Compound, Symmetry, Case, Method, Compression modulus [GPa], measured
LiSiB, "F-43m, #216", -, DFT (r2SCAN), 121, -
ZrCo2Si2, "Fmmm, #69", -, DFT-PBEsol, 200, -
Al3P2Sb, "P3m1, #156", -, DFT-PBEsol, 71, -
CsCl-type CaPd, Pm-3m, -, DFT-PBEsol, 64, -
wurtzite cadmium(II) telluride, "P6_3mc, #186", -, PET-OMAD-S (machine-learned potential), 40, "CdTe (zincblende, F-43m): bulk modulus = 42 GPa"
Gd2Co3B6, "Cmmm, #65", -, DFT (r2SCAN), 195, -
AgCoCl3, "R-3c, #167", -, DFT (r2SCAN), 55, -
WMo2Re5, "Cmmm, #65", -, DFT-PBE, 322, -
Pb2CdS2Se, "P-3m1, #164", -, PET-OMAD-S (machine-learned potential), 59, -
TeO3 (tellurium(VI) oxide), "R-3c, #167", -, r2SCAN+rVV10, 118, -
ScZr3As4, "P4/mmm, #123", -, DFT (r2SCAN), 117, -
CaLa, "P4/mmm, #123", -, DFT (LDA), 26, -
InAlN2, "P3m1, #156", (0001)-plane biaxial strain: -1.6%, DFT-PBEsol, 176, -
GaSb (gallium(III) antimonide), -, at 1 gigapascals, PET-OMAD-S (machine-learned potential), 53, "GaSb (zincblende, F-43m) at ambient pressure: bulk modulus = 57 GPa"
RbAu5, "P6/mmm, #191", -, DFT (r2SCAN), 87, -
CuAu-ordered InGaSb2, -, -, DFT-PBE, 41, -
CaInGe, "P6_3/mmc, #194", -, DFT (r2SCAN), 47, -
WPdP8, "P-31c, #163", -, DFT (r2SCAN), 154, -
Ca6As2PI3, "C2/m, #12", -, PET-OMAD-S (machine-learned potential), 31, -
LaAgSb2, "P4/nmm, #129", -, DFT-PBEsol, 71, "bulk modulus = 67.5 GPa (tetragonal ZrCuSiAs-type, powder, 300 K, synchrotron XRD under pressure)"
BeZn2S3, "P3m1, #156", -, PET-OMat-S+D3(BJ) (machine-learned potential), 82, -
GaAlNP, Cm, -, PET-OMAD-S (machine-learned potential), 114, -
CuMn2F6, "P2_1/c, #14", -, r2SCAN+U, 92, -
AlPSe4, "I-4, #82", -, vdW-DF-C09, 30, -